crystal	symmetry	system	theory	remark	result	expt.
Al₂Ag₂MgLa	P3̄m1	-	DFT (r2SCAN)	-	first-neighbor distance r(Ag–Al) 2.61 Å; first-neighbor distance r(Mg–Ag) 2.93 Å; first-neighbor distance r(La–Al) 3.37 Å	-
AlFeSc	Imma	-	DFT (r2SCAN)	-	imaginary part of the interband dielectric function at 3 eV 9.7; imaginary part of the interband dielectric function at 5 eV 6.6	-
Ga₄Nb₅	P6₃/mcm	-	DFT (r2SCAN)	-	CIE L* 77; CIELAB red-green coordinate a* 3; CIELAB b* 2; CIE 1976 a,b chroma 4	-
Ga₂Ba₆I₃Br	C2/m	-	r2SCAN+rVV10	-	net magnetization 0.004 T; spin polarization ratio at the Fermi level -22 %	-
P4̄m2 HgCdTe₂(100) [zincblende (110)] deposited on Fd3̄m Si(110)	-	-	r2SCAN+rVV10	-	work of separation 1.44 J m-2; shortest interfacial contact distance 2.43 Å; potential step due to the interface dipole -0.432 eV	-
O₂FeF₆	P1̄	-	r2SCAN+rVV10	-	average QTAIM atomic volume of Fe 5.6 Å³; average QTAIM atomic volume of O 10.2 Å³; average QTAIM atomic volume of F 13.4 Å³	-
ErNaS₂	R3̄m	-	DFT (r2SCAN)	-	ratio of bulk modulus to shear modulus 1.46; longitudinal acoustic velocity 4.54 km s⁻¹; speed of sound (transverse waves) 2.72 km s⁻¹; average elastic wave velocity vm 3.01 km s⁻¹; Debye temperature TD 319 K; κph,min 0.70 W m-1 K-1	-
V₄SrFr₂O₁₂	P4/mmm	-	r2SCAN+U	-	first-neighbor distance r(V–O) 1.64 Å; first-neighbor distance r(Sr–O) 2.64 Å; first-neighbor distance r(Fr–O) 3.24 Å	-
CH₆N₄O₄	P2₁/c	at 2 GPa	PBEsol+D3	-	mean atomic volume 7.5 Å³/atom	CH6N4O4 (P21/c) at ambient pressure: volume = 9.09 Å³/atom (296 K, diffraction)
InPTe₄	P4̄2c	-	r2SCAN+rVV10	-	first-neighbor distance r(P–Te) 2.52 Å; first-neighbor distance r(In–Te) 2.78 Å	-
Ba3Au4Ge4	Immm	-	DFT (r2SCAN)	-	D_calc 8.78 g/cc	-
HfAg₃NaS₄	P4̄3m	-	vdW-DF3-opt1	-	mean atomic volume 24.4 Å³/atom	-
V₃Mg₂O₈	C2/m	-	r2SCAN+U	-	root mean square displacement (RMSD) of Mg along the crystallographic a axis at 298 K 0.077 Å; root-mean-square displacement of magnesium atoms along b at 298 K 0.085 Å; u_rms,∥c(Mg, 298 K) 0.084 Å; root mean square displacement (RMSD) of V along the crystallographic a axis at 298 K 0.071 Å; root-mean-square displacement of vanadium atoms along b at 298 K 0.071 Å; u_rms,∥c(V, 298 K) 0.064 Å	-
BaPdCuSi	R3m	-	DFT (r2SCAN)	-	electric field gradient Vzz at Si 2.48 ×10²¹ V/m²; silicon electric field gradient (EFG) asymmetry parameter 0.00	-
In₂MoO₁₀Te₂	P2₁/c	substitutional antimony on the tellurium site (Sb_Te), Wyckoff position 4e at (0.19, 0.19, 0.47)	r2SCAN+rVV10 with HSE06 band edges	-	ZPL (e⁻ capture at q = 0) 2.24 eV; structural relaxation energy after a defect of charge 0 captures an electron 0.97 eV; mean phonon energy ħω for electron capture at q = 0 56 meV; S (Huang–Rhys, lower bound) for e⁻ capture at q = 0 17.2; classical nonradiative multiphonon (NMP) barrier for electron capture in charge state 0 0.42 eV; peak emission energy Eem for electron capture at charge 0 (if radiative) 1.28 eV	-
GdTe	Fm-3m	(110) surface, ending in half a plane of GdTe over GdTe	r2SCAN+rVV10	-	workfunction 3.25 eV	-
Cr₂AlS₄	Fd3̄m	-	DFT (r2SCAN)	-	unscreened Drude plasma energy 2.58 eV; lowest plasmon energy 1.28 eV; width of the transparent region above the plasmon frequency 0.50 eV; total solar absorptance of an opaque surface 67 %; fraction of daylight transmitted by a 10-nm-thick film 68 %; mean imaginary part of the interband dielectric function from 800 to 2500 nm 5.3	-
Cu₃YTe₃	Pnnm	-	DFT (r2SCAN)	-	r²SCAN bandgap excluding SOC 0.54 eV	Cu3YTe3 (trigonal, P-3): band gap = 0.72 eV (thermal gap from conductivity)
Cr₃AlO₆	P3̄m1	-	r2SCAN+U	-	magnetic moment per atom 0.00 μB per atom	-
CaTi2O5	Pmmn	holes	HSE06 with spin–orbit coupling	-	maximum PF/τ at 300 K 18 ×10¹⁰ W/(m K² s)	-
IrGeAs	P2₁/c	-	DFT (r2SCAN)	-	bulk elastic modulus 167 GPa	-
FeLi₄P₆O₁₈	P1	-	r2SCAN+U	-	mean atomic volume 12.7 Å³/atom	-
As₃PTe₆	Pm	-	HSE06+D3(BJ)	doubtful: the cells may differ in a second way, such as a distortion that only some of them made, so their differences needn't come from the stated change	mean atomic volume 25.6 Å³/atom	-
HfYSr₂As₄	P2/m	-	r2SCAN+rVV10	-	unscreened Drude plasma energy 2.78 eV; lowest principal unscreened plasma frequency 2.19 eV; lowest plasmon energy 15.35 eV; total solar absorptance of an opaque surface 62 %; fraction of daylight transmitted by a 10-nm-thick film 44 %; width of the hyperbolic region 0.00 eV	-
TiGeSi₂O₈	Immm	+0.8% (001) biaxial strain	DFT (PBEsol)	-	lowest q = 0 optical phonon frequency ν_opt (minus sign if imaginary) 117.4 cm-1; mean high-frequency relative permittivity 4.855; zero-frequency electronic refractive index (directional average) 2.204	-
Al₂CuPt₂Ru	P4̄m2	-	PET-MAD-S 1.6 (machine-learned potential)	-	mean atomic volume 16.8 Å³/atom	-
In₅Pd₂Sr	Immm	-	DFT (r2SCAN)	-	width of the hyperbolic region 0.00 eV; mean imaginary part of the interband dielectric function from 800 to 2500 nm 43	-
AlTi₄Si₇	I4̄m2	(118) surface	DFT (r2SCAN)	-	surface energy σ 1.76 J m-2	-
MgCd₅S₄Se₂	P3̄m1	-	DFT (r2SCAN)	-	theoretical Eg (direct) 0.647 eV	-
Al₂GaNiRh₂Ti₃	Amm2	neutral interstitial nitrogen atom (Nᵢ), 27-atom cell, chemical potentials of the pure elements	DFT (r2SCAN)	-	defect formation energy -0.32 eV	-
YAcAs₂O₈	I4̄	-	DFT (r2SCAN)	-	mean atomic volume 13.0 Å³/atom	-
C₄H₈N₂O₅	P2₁/c	-	r2SCAN+rVV10	-	average QTAIM atomic volume of C 5.7 Å³; average QTAIM atomic volume of H 2.8 Å³; average QTAIM atomic volume of O 17.7 Å³; average QTAIM atomic volume of N 13.3 Å³	-